{"compound": "L12 Pt₃Ag", "space_group": "Pm3̄m, #221", "system": "(001) plane strained biaxially by +2.4%", "method": "DFT (LDA)", "volume [Å³/atom]": 15.1, "observed": "unstrained Pt3Ag (Pm-3m): volume 14.83 Å³/atom (diffraction)"}